Calculated properties

DFT (PBEsol) gives Y$_{4}$RuZn$_{3}$ [P4/mmm] a lowest optical phonon frequency at Γ (imaginary shown as negative) of 57.75 1/cm, an ab-plane electron-phonon resistivity at 300 K of 48.16 uOhm cm, a c-axis resistivity due to electron-phonon scattering at 300 K of 77.09 uOhm cm, a λ$_{e}$-ph of 0.629 and an electronic mean free path ℓ at 300 K of 3.171 nm.
r2SCAN+rVV10 predicts that P-3m1 Ag2F(01-11) on C2/m SrBi2O4(100) (remark: this method failed a lab check: work of separation) has an interfacial work of separation of 0.571 J/m2.
HSE06 hybrid DFT predicts that the P–H complex (P$_{\mathrm{Si}}$–H$_{\mathrm{i}}$) in Si has a metastable (2+/+) level relative to the valence band maximum of 0.45 eV and a metastable (2+/+) level's depth below the conduction band minimum of 0.69 eV.
r2SCAN meta-GGA gives the (110) surface of FeNi7 [Fm-3m] a work function Φ of 4.51 eV.
r2SCAN+rVV10 gives non-crystalline GaGeSe (atomic ratio Ga:Ge:Se = 27:5:68) (remark: a learned potential made the glass; its conductivities tend to be high) a Cahill-Pohl minimum thermal conductivity at 300 K of 0.33 W/m·K, a Cahill-Pohl minimum thermal conductivity at high temperature of 0.34 W/m·K, a compressional wave velocity of 2.61 km/s and a transverse sound velocity v$_{t}$ of 1.48 km/s.
r2SCAN with HSE06 band edges gives Ba vacancy in BaGa2Ge2O8 [P21/c] (in the growth that favours it most) a defect formation energy with E$_{F}$ halfway between the VBM and CBM of 3.69 eV.
r2SCAN meta-GGA gives Na$_{3}$Pu$_{2}$VSe$_{6}$ [C2/m] a 6d orbital population per Pu atom (occupied states) of 2.2, a 5f orbital population per Pu atom (occupied states) of 5.2, an E$_{F}$-referenced center of mass of the occupied Pu 5f partial DOS of -1.09 eV, a 3d orbital population per V atom (occupied states) of 3.6, an E$_{F}$-referenced center of mass of the occupied V 3d partial DOS of -1.20 eV and a 4p orbital population per Se atom (occupied states) of 4.7.
r2SCAN meta-GGA gives YFe$_{4}$B [P6/mmm] a ΔE$_{f}$ of -0.16 eV/atom.
r2SCAN+rVV10 predicts that AuF [Pnma] has a vibrational Helmholtz free energy at 50 K of 37 meV atom⁻¹, a vibrational Helmholtz free energy at 100 K of 33 meV atom⁻¹, a vibrational Helmholtz free energy at 200 K of 14 meV atom⁻¹, a vibrational Helmholtz free energy at 298 K of -15 meV atom⁻¹, a vibrational Helmholtz free energy at 600 K of -144 meV atom⁻¹ and a vibrational Helmholtz free energy at 1000 K of -375 meV atom⁻¹.
HSE06 hybrid DFT predicts that alpha-BaZn2As2 [Pnma] has a calculated minimum direct energy gap of 0.76 eV.
r2SCAN with spin–orbit coupling gives free holes in Sr$_{3}$AlSb$_{3}$ [Cmce] (remark: The undoped crystal's own electrons and holes change the coefficient by 10 μV/K or more up to 10¹⁹ per cm³ at 900 K, and the second set's often at heavier doping and lower temperature too. Those values hang on the gap, and on giving electrons and holes the same relaxation time. r2SCAN usually makes a gap too narrow. HSE06 gives these bands a gap of 0.83 eV) a thermoelectric power at 300 K and a carrier density of 1e+18 cm⁻³ of 467 uV/K, a thermoelectric power at 300 K and a carrier density of 1e+19 cm⁻³ of 275 uV/K, a thermoelectric power at 300 K and a carrier density of 1e+20 cm⁻³ of 113 uV/K and a thermoelectric power at 300 K and a carrier density of 1e+21 cm⁻³ of 24 uV/K.
HSE06 with spin–orbit coupling predicts that the Si$_{0.21875}$Ge$_{0.78125}$/Si$_{0.90625}$Sn$_{0.09375}$ heterojunction grown on Si$_{0.5}$Ge$_{0.5}$(001) has a calculated energy gap of Si$_{0.21875}$Ge$_{0.78125}$ of 0.832 eV and a calculated energy gap of Si$_{0.90625}$Sn$_{0.09375}$ of 0.839 eV.
r2SCAN meta-GGA predicts that PMCA Cu$_{2}$ZnSnS$_{4}$ has an electron effective mass in the ab plane of 0.31 m_0 and an electron m* (∥ c) of 0.33 m_0.
DFT-LDA gives monoclinic Cu2SiS3 [Cc] (-1.5% biaxial strain in the (001) plane) a calculated band-gap energy of 1.17 eV. As measured, unstrained Cu2SiS3 (Cc) has a band gap of 2.56 eV (powder).
HSE06 hybrid DFT predicts that an As interstitial (As$_{\mathrm{i}}$) in K$_{3}$AlAs$_{2}$ [P$\bar{1}$] (remark: further charges may be stable) has a (0/-) level relative to the valence band maximum of 0.38 eV and a (0/-) level's depth below the conduction band minimum of 0.78 eV.
r2SCAN meta-GGA gives La$_{3}$SiO$_{2}$N$_{3}$ [Fmm2] a total (electronic + ionic) dielectric constant of 56.9.
HSE06 with spin–orbit coupling predicts that holes in GeAs4Se8 [F-43m] has a thermoelectric power at 600 K and a carrier density of 1e+18 cm⁻³ of 669 uV/K, a thermoelectric power at 600 K and a carrier density of 1e+19 cm⁻³ of 473 uV/K, a thermoelectric power at 600 K and a carrier density of 1e+20 cm⁻³ of 279 uV/K and a thermoelectric power at 600 K and a carrier density of 1e+21 cm⁻³ of 104 uV/K.
vdW-DF-cx predicts that TiSn$_{2}$Se$_{6}$ [C2/m] has an average volume per atom of 24.3 Å³/atom.
r2SCAN shifted to the HSE06 gap gives Ba$_{3}$In(BO$_{3}$)$_{3}$ [R$\bar{3}$] a static index of refraction (electronic only) of 1.77, a high-frequency dielectric constant ε$_{∞}$ of 3.13, a real part of the complex refractive index at 589 nm of 1.79, a birefringence in the long-wavelength limit of 0.007, an optical anisotropy Δn (589 nm) of 0.008 and an Abbe number (ν$_{d}$) of 56.
MS0 predicts that BeCd2ZnTe4 [R3m] (+1% biaxial strain in the (0001) plane) has a strain-induced change in total energy of 1.576 meV atom⁻¹ and an average in-plane stress (σ$_{xx}$ + σ$_{yy}$)/2 (tensile > 0) of 0.865 GPa.
r2SCAN+rVV10 predicts that antiperovskite Ti$_{3}$AlN (110)/pyrochlore calcium pyroniobate (110) has a minimum interfacial distance of 1.82 angstrom and an interface dipole (ID) of -0.219 eV.
r2SCAN meta-GGA predicts that Co3Ni2 [R-3m] has a reflectivity at 450 nm of 63 %, a reflectivity at 550 nm of 65 %, a reflectivity at 633 nm of 66 % and a reflectivity at 650 nm of 67 %.
r2SCAN+U predicts that Cu$_{6}$FeO$_{8}$ [Fm$\bar{3}$m] has a ΔE$_{f}$ of -0.92 eV/atom.
r2SCAN+rVV10 gives Ca$_{2}$I$_{3}$Br [P$\bar{3}$m1] an electron effective mass in the ab plane of 0.69 m_0 and an electron m* (∥ c) of 3.4 m_0.
r2SCAN meta-GGA gives KAgInF6 [C2] a m(Ag) of 0.59 μ_B.
r2SCAN+rVV10 predicts that TiNbMnRu(110) [F$\bar{4}$3m] (t$_{film}$ = 6.5 Å) (remark: doubtful) has a work function Φ of 4.57 eV.
HSE06 hybrid DFT predicts that Sc$_{3}$As$_{2}$S [Immm] (ε$_{biax}$ = -1% in the (100) plane) has a lowest optical phonon frequency at Γ (imaginary shown as negative) of 118.9 1/cm.
r2SCAN meta-GGA gives Sr2IrO3 [Immm] a bulk elastic modulus of 121 GPa.
N12 gives LiBa$_{2}$CuO$_{4}$ [P4/mmm] a lowest optical phonon frequency at Γ (imaginary shown as negative) of 74.30 1/cm.
r2SCAN+rVV10 predicts that cubic potassium zinc fluoride (110)/orthorhombic barium titanate (010), fit 2 has an interfacial work of separation of 2.20 J/m2, a minimum interfacial distance of 1.95 angstrom and an interface dipole (ID) of 0.571 eV.
r2SCAN meta-GGA predicts that CaAu$_{4}$ZnIn$_{2}$ [R$\bar{3}$m] has a CIELAB lightness of 87, a redness (a*) of 0.00, a b* (CIELAB color) of -3 and a C*$_{ab}$ of 3.
r2SCAN meta-GGA predicts that LaPd$_{6}$Si$_{6}$ [Ibam] has a volume-normalized absorption cross section of a small nanosphere in water (400–700 nm) of 14 μm²/μm³ and a volume-normalized absorption cross section of a small nanosphere in water (700–1350 nm) of 4.9 μm²/μm³.